{"compound": "permingeatite (Cu3SbSe4)", "method": "MS-PBEl", "electronic density of states near the Fermi level (within about 0.4 eV) [states/eV per atom]": 0.339}
{"compound": "Cs2Ag2PaSe4", "space_group": "C2/m, #12", "method": "r²SCAN+rVV10", "computed minimum direct band gap [eV]": 0.80, "computed energy gap including spin-orbit interaction [eV]": 0.64}
{"compound": "Sr2Pd2Ga", "space_group": "Immm, #71", "system": "(100) slab, 8.6-Å-thick slab", "method": "r²SCAN+rVV10", "WF [eV]": 2.79}
{"compound": "ordered SrS0.8Se0.2", "space_group": "C2/m, #12", "method": "HSE06", "computed Eg (direct) [eV]": 3.624}
{"compound": "Ba3Sc2O6", "space_group": "I4/mmm, #139", "system": "holes", "method": "HSE06+SOC", "S (600 K, doping 1e+18 cm⁻³) [μV K⁻¹]": 688, "S (600 K, doping 1e+19 cm⁻³) [μV K⁻¹]": 490, "S (600 K, doping 1e+20 cm⁻³) [μV K⁻¹]": 297, "S (600 K, doping 1e+21 cm⁻³) [μV K⁻¹]": 135}
{"compound": "CaGaGe", "space_group": "P63/mmc, #194", "method": "r2SCAN", "current spin polarization P (majority minus minority) [%]": 0.00, "smallest principal plasma frequency [eV]": 1.82, "largest principal value of the plasma frequency tensor [eV]": 2.99, "ρλ product [10⁻¹⁶ Ω m²]": 45.1, "resistivity × electron MFP, best axis [10⁻¹⁶ Ω m²]": 28.2, "product of bulk resistivity and mean free path along the least favourable axis [10⁻¹⁶ Ω m²]": 64.4}
{"compound": "C17H19NO2", "space_group": "P-1, #2", "method": "r²SCAN+rVV10", "distance to the convex hull [meV per atom]": 185, "atomisation energy per atom [eV atom⁻¹]": 4.89, "D_calc [g/cm³]": 1.28}
{"compound": "white tin (tin)", "method": "MACE-MPA-0 (machine-learned potential)", "minimum optical phonon frequency ω_min at the Γ point (imaginary modes negative) [cm^-1]": 47.76}
{"compound": "NaMg2InF8", "space_group": "Cmmm", "method": "r2SCAN", "sodium electric field gradient (Vzz) [×10²¹ V/m²]": -0.98, "asymmetry parameter of the electric field gradient at Na": 0.04, "magnitude of CQ(Na) [MHz]": 2.46, "maximum sodium nuclear quadrupole resonance (NQR) frequency [MHz]": 1.23, "magnesium electric field gradient (Vzz) [×10²¹ V/m²]": 1.00, "asymmetry parameter of the electric field gradient at Mg": 0.12}
{"compound": "SrNb3O7N", "space_group": "Cm, #8", "method": "r2SCAN", "mean Bader effective charge QB of Sr [e]": 1.68, "mean Bader effective charge QB of Nb [e]": 2.76, "mean Bader effective charge QB of O [e]": -1.21, "mean Bader effective charge QB of N [e]": -1.51}
{"compound": "La2Y2PSbBi2", "space_group": "P2/m, #10", "system": "-1.2% equibiaxial strain in (100)", "method": "PET-MAD-S 1.6 (machine-learned potential)", "minimum optical phonon frequency ω_min at the Γ point (imaginary modes negative) [cm^-1]": 53.56}
{"compound": "NaBrCl3", "space_group": "P1, #1", "method": "r²SCAN+rVV10", "ΔHf [eV atom⁻¹]": -0.88}
{"compound": "layered perovskite LiLaTiO4", "method": "N12", "computed Eg (direct) [eV]": 2.358}
{"compound": "KLiRuF6", "space_group": "P312, #149", "method": "r2SCAN", "mean Bader effective charge QB of K [e]": 0.93, "mean Bader effective charge QB of Li [e]": 0.92, "mean Bader effective charge QB of Ru [e]": 2.20, "mean Bader effective charge QB of F [e]": -0.67}
{"compound": "Y2Rh2Ir3B4", "space_group": "Fmmm", "method": "r2SCAN", "magnitude of CQ(B) [MHz]": 0.733, "maximum boron nuclear quadrupole resonance (NQR) frequency [MHz]": 0.417}
{"compound": "Nb4GeB", "space_group": "P4/mcc", "method": "r2SCAN", "atomic volume [Å³/atom]": 15.4}
{"compound": "In (101) contact to monolayer BiOBr", "method": "r²SCAN+rVV10", "work per unit area to rigidly separate the interface [J/m^2]": 0.301, "monolayer–substrate separation [angstrom]": 3.403, "work function Φ of the contact [eV]": 3.937, "vacuum level (VL) shift due to the added sheet [eV]": 0.477}
{"compound": "L12 Ag3Au", "space_group": "Pm-3m", "system": "(111) surface", "method": "r2SCAN", "surface energy [J/m^2]": 0.92}
{"compound": "BaCuF5", "space_group": "Immm", "method": "r2SCAN", "static relative permittivity": 10.3}
{"compound": "pyroxene-type BiGaO3", "method": "r2SCAN", "electron effective mass along [100] [m0]": 0.34, "electron effective mass along the c axis [m0]": 0.38, "electron effective mass along [010] [m0]": 0.39}
{"compound": "AgV2Br8", "space_group": "C2/m, #12", "method": "r²SCAN+U+rVV10", "net spin moment [Bohr magnetons per atom]": 0.27}
{"compound": "Hf3Si2 (100) (P4/mbm)/SnO2 (100) (P42/mnm)", "method": "r²SCAN+rVV10", "minimum interfacial distance [angstrom]": 1.79, "interfacial dipole [eV]": -2.04}
{"compound": "Ca2LaZn2Ga2", "space_group": "R-3m, #166", "method": "r2SCAN", "bare Drude plasma energy [eV]": 3.28, "lowest unscreened intraband plasma energy over electric-field directions [eV]": 2.98, "first (lowest) plasmon energy [eV]": 11.90, "quasi-static Q_LSPR (−ε1/ε2) at 633 nm": 0.38, "percentage of solar radiation absorbed by an opaque slab [%]": 43, "daylight transmission at 10 nm thickness [%]": 34}
{"compound": "Y2PtAs2", "space_group": "P63mc", "method": "r²SCAN-L", "computed band-gap energy [eV]": 0.00}
{"compound": "nickel oxide", "space_group": "R-3m, #166", "method": "rigid-ion Morse (force field)", "atomic volume [Å³/atom]": 9.2, "lab value": "NiO (Fm-3m): volume 9.12 Å³/atom (diffraction)"}
{"compound": "CaLaPd2As2", "space_group": "C2/m", "method": "r2SCAN", "computed band-gap energy [eV]": 0.00}
{"compound": "CrRuTe3", "space_group": "Pm, #6", "method": "r²SCAN+rVV10", "remark": "the magnetic order is undecided", "net spin moment [Bohr magnetons per atom]": 0.67}
{"compound": "ZrW2 on Ge(111)", "method": "r²SCAN with HSE06 band edges", "remark": "this method failed its lab check", "n-type Schottky barrier height [eV]": 0.48, "p-type Schottky barrier height [eV]": 0.17}
{"compound": "PtCuGa4", "space_group": "P4/mmm", "system": "(101) surface, 6.7 Å film", "method": "r²SCAN+SOC", "remark": "doubtful", "WF [eV]": 4.36}
{"compound": "CsLiBaI4", "space_group": "P21/m, #11", "method": "r²SCAN+rVV10", "Cs 5p electron count per atom (filled states)": 6.0, "normalized first moment of the occupied Cs 5p projected density of states about the VBM [eV]": -7.43, "Ba 5p electron count per atom (filled states)": 6.0, "normalized first moment of the occupied Ba 5p projected density of states about the VBM [eV]": -12.42, "I 5p electron count per atom (filled states)": 5.7, "normalized first moment of the occupied I 5p projected density of states about the VBM [eV]": -1.23}
{"compound": "Ca3Ni6Cu2Al", "space_group": "C2/m", "system": "neutral Cu vacancy, 36-atom cell, from the pure elements", "method": "r2SCAN", "defect formation energy [eV]": 1.13}
{"compound": "TiNi2B2", "space_group": "I4/mmm, #139", "method": "PBEsol", "minimum optical phonon frequency ω_min at the Γ point (imaginary modes negative) [cm^-1]": 206.0, "phonon-limited in-plane resistivity ρab at room temperature [micro-ohm cm]": 21.16, "ρc (phonon-limited, 300 K) [micro-ohm cm]": 8.964, "electron-phonon coupling constant λ": 0.356, "electron mean free path λ (300 K) [nm]": 6.893}